HSE06 run on GeTe (germanium(II) telluride) (Pnma), Te 3d5/2 core level finished: binding energy with respect to the top of the valence band = 569.64 eV
PBEsol run on Ta3As (I-4) finished: volume per atom = 16.8 Å³ per atom; vs observed: Ta3As (C2/c): volume 17.00 Å³/atom (diffraction)
HSE06 run on CrPdS4 (P2/m) finished: computed electronic band gap = 0.00 eV
r2SCAN+rVV10 with HSE06 band edges run on F-43m BeS(110) on Pbam Pb3O4(100) finished: valence band step from the substrate to the film = 0.19 eV, conduction band step from the substrate to the film = 2.53 eV
r2SCAN+U shifted to the HSE06 gap run on CeSrO2I (Cmcm) finished: computed blueshift of the absorption onset from the bandgap = 0.64 eV, lowest photon energy with direct absorption coefficient α_dir ≥ 10 μm⁻¹ = 6.12 eV, α_direct at λ = 589 nm = 0.00 per μm, maximum theoretical PV efficiency for a 0.5-micrometer-thick absorber (direct absorption only) = 5.1 %
r2SCAN run on IrRh2RuLa8 (P2/m) finished: ρ × λ (worst axis) = 30.5 ×10⁻¹⁶ Ω m²
r2SCAN+U run on V2Bi5O12 (C2) finished: E above hull = 79 meV atom⁻¹, theoretical density = 8.26 g cm⁻³, E_form (SOC) = -1.580 eV/atom
r2SCAN with spin–orbit coupling run on CuCaP (P63/mmc), p-type transport (remark: The undoped crystal's own electrons and holes change the coefficient by 10 μV/K or more up to 10¹⁹ per cm³ at 300 K, up to 10²⁰ at 600 K and up to 10²⁰ at 900 K, and the second set's often at heavier doping and lower temperature too. Those values hang on the overlap, and on giving electrons and holes the same relaxation time. r2SCAN can close a real gap. HSE06 gives these bands a gap of 0.40 eV) finished: Seebeck coefficient (1e+18 cm⁻³ doping, 600 K) = 22 μV K⁻¹, Seebeck coefficient (1e+19 cm⁻³ doping, 600 K) = 28 μV K⁻¹, Seebeck coefficient (1e+20 cm⁻³ doping, 600 K) = 70 μV K⁻¹
r2SCAN+rVV10 run on amorphous 33.3La2O3-66.7TiO2 (mol%) (remark: a learned potential made the glass) finished: k_min(300 K) in the Cahill-Pohl model = 0.89 W/(m·K), high-temperature minimum thermal conductivity (Cahill model) = 0.99 W/(m·K), longitudinal sound velocity = 5.12 km s⁻¹, shear sound velocity = 2.60 km s⁻¹
r2SCAN+rVV10 run on TlSrCl3 (Cmcm) finished: density of states effective mass for electrons = 0.56 m_0, electron effective density of states (Nc) at room temperature = 1e+19 cm^-3, energy difference between the first and second conduction bands = 0.88 eV, valence-band hole effective mass = 1.7 m_0, DOS effective mass m*_DOS (holes) = 1.5 m_0, effective DOS Nv (T = 300 K) = 4.8e+19 cm^-3
r2SCAN run on CuPd2Ge (Cmcm) finished: spectral width of the hyperbolic regime = 0.00 eV, ⟨ε2^inter⟩ (800–2500 nm) = 27
r2SCAN run on CuPd4Ti (C2/m) finished: Vzz(Ti) = -1.52 ×10²¹ V/m², EFG asymmetry parameter η at the Ti site = 0.47, magnitude of the Ti quadrupole coupling constant = 9.08 MHz, highest nuclear quadrupole resonance frequency of titanium = 1.90 MHz, Vzz(Cu) = 3.98 ×10²¹ V/m², EFG asymmetry parameter η at the Cu site = 0.39